Computed values

Crystal & Space group & Case & Theory & Remark & Result & measured \\
\hline
BaGeOF4 & Pbcm & Sb on Ge's site & r2SCAN with HSE06 band edges & - & zero phonon line (hole capture at charge -1) 3.82 eV; relaxation energy (hole capture at charge -1) 1.77 eV; mean phonon energy (hole capture at charge -1) 53 meV; lower bound on the Huang Rhys factor (hole capture at charge -1) 33.0; classical barrier to nonradiative capture (hole capture at charge -1) 0.60 eV; emission peak if radiative (hole capture at charge -1) 2.06 eV & - \\
MgZn2O3 & I-4m2, no. 119 & +2% biaxial strain in the (001) plane & DFT-r2SCAN & - & strain normal to the (001) plane -3.317 % & - \\
WF5 & C2/c & - & r2SCAN+U+rVV10 & - & energy above hull 66 meV/atom; density 5.65 g/cm³ & - \\
BaCu2SnSe4 & Ama2, no. 40 & - & r2SCAN and r2SCAN+rVV10 & signs depend on the cell's orientation & Pockels coefficient (r33) -2.25 pm/V; Pockels coefficient (r51) 1.94 pm/V; Pockels coefficient (r23) -1.75 pm/V; Pockels coefficient (r42) -1.26 pm/V; Pockels coefficient (r13) 0.88 pm/V & - \\
BaLaNO & R3m, no. 160 & +1% biaxial strain in the (10-10) plane & DFT-HSE06 & - & lowest optical phonon at the zone centre (negative if imaginary) 53.59 cm⁻¹ & - \\
PdSO4 & C2/c, no. 15 & Cu_i defect, in the growth that favours it most & r2SCAN with HSE06 band edges & further charges may be stable & formation energy with Fermi level in mid gap 1.79 eV & - \\
SrCaCo(PO4)2 & P-1, no. 2 & - & r2SCAN+U & - & hole mass (at 14° from b) 36 m_e & - \\
LaYIr2B2N2 & P4mm, no. 99 & - & DFT-r2SCAN & - & mean Bader basin volume (La) 18.3 Å³; mean Bader basin volume (Y) 14.1 Å³; mean Bader basin volume (Ir) 17.6 Å³; mean Bader basin volume (B) 5.0 Å³; mean Bader basin volume (N) 15.6 Å³ & - \\
TeF4 & P2_12_12_1, no. 19 & - & r2SCAN and r2SCAN+rVV10 & - & static dielectric constant 11 & - \\
CuAu-I ordered InGaAs2 & - & As_Ga defect & r2SCAN+rVV10 with HSE06 band edges & - & transition level above valence band (+2/+1) 0.10 eV; transition level below conduction band (+2/+1) 0.60 eV; transition level above valence band (+1/0) 0.46 eV; transition level below conduction band (+1/0) 0.24 eV & - \\
PbTiO3 & C2/c, no. 15 & V_Pb defect, in the growth that favours it most & r2SCAN with HSE06 band edges & further charges may be stable & formation energy with Fermi level in mid gap 1.02 eV & - \\
BaFeSn2F8 & P-1, no. 2 & - & r2SCAN+U and HSE06 & - & electronic permittivity 2.86; ionic permittivity 11.2; refractive index 1.69; birefringence 0.066; reflectance below the gap 0.066; electronic polarisability 17.8 Å³ per formula unit & - \\
C23H22O5 & P1 & - & r2SCAN+rVV10 & - & electron effective mass 6.50 electron masses & - \\
LaPdAuIn & R3m, no. 160 & - & DFT-r2SCAN & - & mean Bader basin volume (La) 21.9 Å³; mean Bader basin volume (Pd) 22.9 Å³; mean Bader basin volume (Au) 26.9 Å³; mean Bader basin volume (In) 21.1 Å³ & - \\
WIr3 & - & (100) film, about 9 Å thick ({0001} on the underlying hexagonal axes), with Ni for the outermost Ir & DFT-r2SCAN & - & density of states within about 0.2 eV of the Fermi level 0.854 states/eV per atom & - \\
Fe3Co2Pt & P-3m1 & (10-10) surface, 14.0 Å film & DFT-PBEsol & - & density of states within about 0.2 eV of the Fermi level 0.815 states/eV per atom; spin polarisation near the Fermi level -57.69 % & - \\
cubic ZnSe & - & +1.8% shear strain between [110] and [001] & DFT-r2SCAN & - & calculated smallest direct gap 1.816 eV & unstrained ZnSe (zincblende, F-43m): band gap 2.7 eV (298 K) \\
C4H4ClNOS & P21/c & - & r2SCAN+rVV10 & - & electron effective mass 4.10 electron masses & - \\
Zn2Sn2AsP3 & C2, no. 5 & hole carriers & r2SCAN+SOC & The undoped crystal's own electrons and holes change the coefficient by 10 μV/K or more up to 10¹⁸ per cm³ at 900 K, and the second set's often at heavier doping and lower temperature too. Those values hang on the gap, and on giving electrons and holes the same relaxation time. r2SCAN usually makes a gap too narrow. HSE06 gives these bands a gap of 1.37 eV & Seebeck coefficient at 900 K (doping 1e+18 per cm³) 648 μV/K; Seebeck coefficient at 900 K (doping 1e+19 per cm³) 466 μV/K; Seebeck coefficient at 900 K (doping 1e+20 per cm³) 276 μV/K; Seebeck coefficient at 900 K (doping 1e+21 per cm³) 114 μV/K & - \\
Bi2O2S & P-3m1, no. 164 & - & HSE06+SOC & - & undoped carriers of each sign (900 K) 1.7e+15 per cm³ & - \\
TaNb5C3 & Cm, no. 8 & - & DFT-PBEsol & - & longitudinal speed of sound in a polycrystal 6.921 km/s; transverse speed of sound in a polycrystal 3.816 km/s; elastic Debye temperature 528.9 K & - \\
C32H20Cu2Mo4N4O17 & P-1, no. 2 & - & r2SCAN+rVV10 & - & gap slope with pressure -39.4 meV/GPa; calculated gap slope with log volume 0.73 eV; calculated least direct gap slope with log volume 0.51 eV; hydrostatic bulk modulus 18.5 GPa & - \\
ZrFe4Si2 & Pnnm, no. 58 & (201) facet & DFT-r2SCAN & - & surface energy 2.3 J/m² & - \\
CuVO4 & Imma, no. 74 & neutral v_O defect, site 8i at 0.24 0.25 0.58, O-rich & r2SCAN+rVV10 & - & formation energy 0.7 eV & - \\
a-Ge31Te69 & - & - & r2SCAN+rVV10 & a learned potential made the glass & harmonic heat capacity (500 K) 0.223 J/(g K); harmonic heat capacity (600 K) 0.224 J/(g K) & - \\
ZnInNS & Pna2_1, no. 33 & - & DFT-r2SCAN & - & formation energy -0.5 eV per atom & - \\
Rb2ThTe3 & C2/m, no. 12 & - & r2SCAN+rVV10 & - & energy above hull 0.0 meV/atom; cohesive energy 4.05 eV/atom; density 5.26 g/cm³; formation energy with spin-orbit coupling -1.457 eV/atom & - \\
YAg8 & I4/mmm, no. 139 & (110) facet, 12.4 Å film & rev-vdW-DF2 & - & work function 4.4 eV & - \\
BiOF & R-3m, no. 166 & +4.5% shear strain between [1-100] and [0001] & r2SCAN+D3(BJ) & doubtful & hole mass (harmonic mean over directions) 1.674 m_e & - \\
FePtAu2 & P4mm & - & DFT-r2SCAN & - & field gradient Vzz (Fe) 4.63 ×10²¹ V/m²; field gradient's asymmetry (Fe) 0.00 & - \\
SO2 & Aea2, no. 41 & at 1 GPa & r2SCAN+D3(BJ) & without LO-TO splitting & highest zone-center phonon 1317 cm⁻¹ & SO2 (Aea2) at ambient pressure: highest zone-centre phonon 1322 cm⁻¹ (infrared absorption) \\
MoV & Pm-3m, no. 221 & - & PET-OMat-S (machine-learned potential) & - & shear modulus (Hill average) 47.35 GPa; Young's modulus (Hill average) 132.5 GPa; elastic constant C11 342.7 GPa; elastic constant C12 156.2 GPa; elastic constant C44 29.00 GPa; Poisson's ratio (Hill average) 0.399 & - \\